paraelectric SbSI: calculated and measured properties

Volume. Calculations give 33.99 Å³/atom with PBE, 31.97 Å³/atom with r²SCAN, 27.76 Å³/atom with revPBE+D3, 32.2 Å³/atom with HSE06, 30.07 Å³/atom with r2SCAN+rVV10, 32.73 Å³/atom with PBE0, 31.08 Å³/atom with rVV10, 30.76 Å³/atom with optB88-vdW, 29.48 Å³/atom with vdW-DF3-opt2, 27.57 Å³/atom with LDA, 31.87 Å³/atom with r2SCAN-L, 29.85 Å³/atom with OFR2, 27.78 Å³/atom with HSE06+D3 and 28.97 Å³/atom with PBEsol. In the lab it is 29.73 Å³/atom (diffraction) and 29.49 Å³/atom (diffraction).

Direct gap. Calculations give 2.68 eV with evGW0, on the r2SCAN+rVV10 structure, 1.85 eV with BEEF-vdW, 1.59 eV with PBEsol, 2.39 eV with HSE06, 2.65 eV with mTASK, on the r2SCAN+rVV10 structure, 2.13 eV with mBJ, on the r2SCAN+rVV10 structure, 2.39 eV with HSE06, on the r2SCAN+rVV10 structure, 2.04 eV with r²SCAN, 1.58 eV with rev-vdW-DF2, 2.88 eV with GLLB-SC, on the r2SCAN+rVV10 structure, 3.16 eV with PBE0, 1.78 eV with PBE, 1.54 eV with LDA and 1.62 eV with PBE+D3. Experiment gives 1.88 eV (smallest direct gap, paraelectric, along c, 298 K, E parallel to c, absorption edge).

Band gap. Calculations give 1.93 eV with r²SCAN, 2.48 eV with G0W0@r2SCAN, on the r2SCAN+rVV10 structure, 1.48 eV with vdW-DF2, 1.90 eV with r2SCAN+D3(BJ), 2.27 eV with HSE06, 1.49 eV with PBEsol, 1.46 eV with rVV10, 2.28 eV with an optimally tuned hybrid with spin-orbit coupling, on the r2SCAN+rVV10 structure, 2.99 eV with PBE0, 1.92 eV with r2SCAN+D3, 1.64 eV with PBE, 1.44 eV with LDA, 1.72 eV with r2SCAN, corrected for spin-orbit coupling and 2.59 eV with G0W0@HSE06, on the r2SCAN+rVV10 structure. In the lab it is 1.89 eV (paraelectric orthorhombic Pnma, single crystal, 300 K, optical absorption spectroscopy), 1.95 eV (optical gap, paraelectric, 300 K, optical absorption edge), 1.88 eV and 1.9 eV (powder, room-temperature diffuse reflectance).

Density. Calculations give 5.17 g/cm³ with r2SCAN+rVV10, 5.02 g/cm³ with optB86b-vdW, 5.159 g/cm³ with r2SCAN+D3(BJ), 5.08 g/cm³ with r2SCAN+D4, 5.2 g/cm³ with rev-vdW-DF2 and 5.28 g/cm³ with HSEsol. Experiment gives 5.33 g/cm³ (308 K, X-ray).